Simulation summary

Measurements on SrMoO4 (I41/a) find a volume of 14.55 Å³/atom (diffraction). Within PET-OMAD-S (machine-learned potential), scheelite-type SrMoO4 (I41/a) is found to have a cell volume per atom of 14.4 Å³ per atom.